r²SCAN run on ScIrZnGa in F-43m finished: reflectance at 450 nm = 47 %, reflectance at 550 nm = 44 %, reflectance at 633 nm = 44 %, reflectance at 650 nm = 44 %
r2SCAN+U run on Na3CoO3 in P-1 finished: mean phonon frequency ⟨ω⟩ for Na atoms = 203 cm-1, mean phonon frequency ⟨ω⟩ for Co atoms = 258 cm-1, mean phonon frequency ⟨ω⟩ for O atoms = 376 cm-1
HSE06+D3 run on AgPCO in P21/m (remark: without LO-TO splitting) finished: top zone-centre optical mode = 2025 cm-1
r²SCAN run on La3Pt7B2 in R-3m finished: hyperbolic bandwidth = 0.00 eV, mean imaginary dielectric constant ε₂ due to interband transitions at wavelengths of 800 to 2500 nm = 34
r²SCAN run on LaYCu2Ge2 in P-3m1 finished: maximum ρλ over the transport axes = 65.0 ×10⁻¹⁶ Ω m²
r2SCAN+U+rVV10 run on MnScCl5 in C2/c finished: volume = 26 Å³ per atom
r²SCAN run on NaPb in I41/acd finished: volume = 31 Å³ per atom [observed: volume = 31.04 Å³/atom (diffraction)]
r2SCAN+D4 run on GaGeSe in R-3m finished: ΔH_f = -0.4 eV per atom
HSE06 run on Ra2LuBiO6 in Fm-3m finished: calculated bandgap energy = 3.1 eV
PBEsol run on Hf6PtIn2 in P-62m, neutral vacant Hf site (14-fold site), 27-atom cell finished: D(E) averaged from about 0.4 eV below to about 0.4 eV above E_F = 0.963 states/eV per atom
r²SCAN run on BaCuCrS3 in Cmcm finished: magnetization = 0.29 T
r2SCAN+D3(BJ) run on KSr2O6I in R-3, +0.75% biaxial strain in the (11-20) plane finished: mean electronic dielectric constant ε_∞ = 3.067, n_avg (long-wavelength limit, mean over directions) = 1.751
HSE06 run on InTiTaO6 in P-31c finished: calculated direct gap E_g^dir = 4.47 eV, calculated band gap including spin-orbit coupling = 4.22 eV, calculated spin-orbit-corrected direct band-gap energy = 4.46 eV
PBEsol run on La4Mg3Ga in R-3m, at 2 GPa finished: volume = 27 Å³ per atom
r²SCAN run on Ga5Al3P6As2 in Cm, C dopant on a P site (site 4 of 6), 1 in 12 finished: calculated largest spacing between adjacent energy levels near the Fermi level = 1.623 eV, calculated E_gap (HOMO-LUMO) = 0.000 eV
r2SCAN+U+rVV10 run on AlMoBr7 in Pc finished: mean Mo spin magnetic moment including the spin polarization it induces = 2 μB
r2SCANh, of the electrons alone, at long wavelengths run on Bi6MoO12 in R-3 finished: double refraction = 0.007, real part of the refractive index = 2.453
r²SCAN run on Li4LaCu3F12 in Im-3 finished: magnetization M = 0.1 μ_B/atom
r2SCAN+rVV10 run on Sr8Rh2N in C2/m finished: main component V_zz of the EFG tensor at N = 0.92 ×10²¹ V/m², N-site field-gradient asymmetry parameter = 0.99, size of the N NMR quadrupolar coupling C_Q = 0.455 MHz, highest-frequency N NQR line = 0.455 MHz
PBEsol run on MgIr2 in P63/mmc finished: volume = 16 Å³ per atom [observed: volume = 16.17 Å³/atom (diffraction)]
r²SCAN run on Ir4ZnB3 in Pmmm finished: modulus of rigidity = 93 GPa, Young's modulus E = 250 GPa
r2SCAN+rVV10 run on P-3m1 CaMg2N2(10-11)/I-42d MgGeAs2(110) finished: work of separation = 0.86 J/m², shortest film–substrate distance = 2.05 Å, interface dipole = -2.33 eV
r²SCAN run on LiNb3Rh4Bi4 in I-42m finished: m*_DOS (electrons) = 0.57 m0, N_C (300 K) = 1.1e+19 per cm³, E_CB2 − E_CB1 = 0.01 eV, effective hole mass = 0.79 m0, m_dh* = 2.2 m0, valence band effective density of states N_v at 300 K = 8.4e+19 per cm³
r2SCAN+rVV10 run on R-3c Ti2O3(0001)/Fm-3m K2S(111) (remark: this method failed a lab check: work of separation) finished: work of separation = 1.59 J/m²